[r²SCAN+rVV10 shifted to the HSE06 gap] Y₃In₃ZrSe₈ [R3̄m, No. 166]: static index of refraction (electronic only) = 2.96, electronic dielectric constant = 8.74, index of refraction n for 589 nm light = 3.46, optical anisotropy Δn in the long-wavelength limit = 0.278, Δn at 589 nm = 0.555, direct optical absorption onset E_onset at 1 μm⁻¹ = 1.53 eV
[r²SCAN+rVV10] SnSF₂ [P6̄m2, No. 187]: net spin moment = 0.00 μB/atom
[r²SCAN shifted to the HSE06 gap] NaNd₃GeS₇ [P6₃, No. 173]: static index of refraction (electronic only) = 2.51, electronic dielectric constant = 6.28, index of refraction n for 589 nm light = 2.65, optical anisotropy Δn in the long-wavelength limit = 0.015, Δn at 589 nm = 0.015, Abbe's number = 14
[r²SCAN with HSE06 band edges] Cu₂In₂SeS₃ [C2, No. 5], In vacancy (VIn) (remark: further charges may be stable): number of unpaired electrons in the 0 charge state = 1, number of unpaired electrons in the -1 charge state = 0.00, number of unpaired electrons in the -3 charge state = 0.00
[DFT-r2SCAN] marcasite-type ruthenium ditelluride [Pnnm, No. 58]: average Bader volume of Ru = 17.7 Å³, average Bader volume of Te = 25.8 Å³
[HSE06 + spin-orbit coupling] KNa2AuO2 [Pnnm], electrons: S (900 K, doping 1e+18 cm⁻³) = -762 μV K⁻¹, S (900 K, doping 1e+19 cm⁻³) = -563 μV K⁻¹, S (900 K, doping 1e+20 cm⁻³) = -366 μV K⁻¹, S (900 K, doping 1e+21 cm⁻³) = -173 μV K⁻¹
[DFT-r2SCAN] Li₂B₂S₅ [Cmcm, No. 63]: average on-site force constant of Li = 30 N/m, average on-site force constant of B = 327 N/m, average on-site force constant of S = 199 N/m
[r²SCAN+rVV10 and HSE06] MnP₂S₆ [C2, No. 5] (remark: signs depend on the cell's orientation): d14 = -1.2 pC/N, d16 = -3.9 pC/N, d21 = -1.9 pC/N, d22 = 2.0 pC/N, d23 = -0.6 pC/N, d25 = -2.7 pC/N
[r²SCAN+U] double perovskite Sr₂NiTeO₆ [C2/m, No. 12] (remark: without LO-TO splitting): maximum zone-center phonon frequency (no LO-TO splitting) = 744 cm-1; vs lab value: highest zone-centre phonon 762 cm⁻¹ (powder, Raman)
[DFT-r2SCAN] Sc₂AlGaN₄ [C2/m, No. 12]: mass density = 4.990 g cm⁻³, ⟨dNN⟩ = 2.126 angstrom, unit-cell edge length a = 10.02 angstrom, unit-cell edge length b = 3.075 angstrom, c-axis lattice parameter = 5.326 angstrom, conventional unit-cell parameter β = 100.3 degrees
[r²SCAN+U] NaFeP2O6F2 [P21/c]: logarithmic derivative of the magnetic moment with respect to volume = 0.00, bulk modulus = 48.7 GPa
[r²SCAN+rVV10] KNaCe₂S₄ [Imma, No. 74]: calculated VBM–CBM gap = 0.43 eV
[r²SCAN+rVV10 and r²SCAN] BPS₄ (boron thiophosphate) [I222, No. 23]: elastic stiffness constant C11 = 178 GPa, elastic stiffness constant C12 = -1.7 GPa, elastic stiffness constant C13 = 6.0 GPa, elastic stiffness constant C22 = 15.5 GPa, elastic stiffness constant C23 = 11.7 GPa, elastic stiffness constant C33 = 15.0 GPa
[DFT-r2SCAN] TaPt3 [Pmmn], (010) surface, ending in half a plane of Pt over TaPt: average surface stress (fxx + fyy)/2 (positive in tension) = 2.0 N/m
[DFT-r2SCAN] Hf₃ZnO [Cmcm, No. 63]: D(E) averaged from about 0.2 eV below to about 0.2 eV above EF = 0.515 states/eV per atom
[r²SCAN+rVV10] La₄SbAs₂S [Imma, No. 74]: avg. Im ε_inter for λ from 800 to 2500 nm = 1.1